Computed values

crystal & space group & system & method & result & measured \\
\hline
NaLiS2 & C2/m & (010) surface, 9.2 Å film & HSE06@PBE & surface electron affinity 3.2 eV & - \\
Pt & Fm$\bar{3}$m & at a pressure of 10 GPa & GFN1-xTB (tight binding) & volume 17 Å³ per atom & Pt (Fm-3m) at ambient pressure: volume 15.09 Å³/atom (diffraction) \\
Mg$_3$PoSe$_2$ & I$\bar{4}$m2 & - & r2SCAN+rVV10 & density 4.18 g/cm³; energy above competing phases 45 meV/atom; cohesive energy 3.40 eV/atom & - \\
Sc$_2$AgKO$_4$ & P$\bar{3}$m1 & - & DD-r2SCANH with spin-orbit coupling & calculated band gap 5.1 eV & - \\
AlSr$_2$LiSi$_2$ & Pnma & - & DFT-r2SCAN & volume 24 Å³ per atom & - \\
HgF$_2$ & I$\bar{4}$2d & - & DFT-r2SCAN & formation energy -1.4 eV per atom & HgF2 (fluorite (C1), Fm-3m): formation enthalpy -422.6 kJ/mol (298.15 K) \\
wurtzite SiC & - & +3% (10$\bar{1}$0) biaxial strain & HSE06@PBE & calculated band gap 3.0 eV & unstrained SiC (2H, P63mc): band gap 3.2 eV \\
ZnPt$_2$Cs & P6$_3$/mmc & - & DFT-PBE & volume 29 Å³ per atom & - \\
GaPd$_2$LaSb & Pma2 & superlattice with a 2 + 2 repeat & DFT-PBE & density 8.345 g/cm³; mean distance to the nearest neighbour 2.716 Å; lattice constant a 6.506 Å; lattice constant b 10.31 Å; lattice constant c 6.443 Å; mean distance from Sb to its 4 nearest neighbours 2.700 Å & - \\
IrOF$_3$ & Cc & - & DFT-r2SCAN & density 6.66 g/cm³; energy above competing phases 121 meV/atom; cohesive energy 3.83 eV/atom & - \\
MnUB$_4$ & Pbam & - & DFT-r2SCAN & density 9.43 g/cm³; energy above competing phases 11 meV/atom; cohesive energy 6.13 eV/atom; states at Fermi level 0.44 per eV per atom & - \\
SnPtCe & P$\bar{6}$2m & - & DFT-r2SCAN & formation energy -1.1 eV per atom & - \\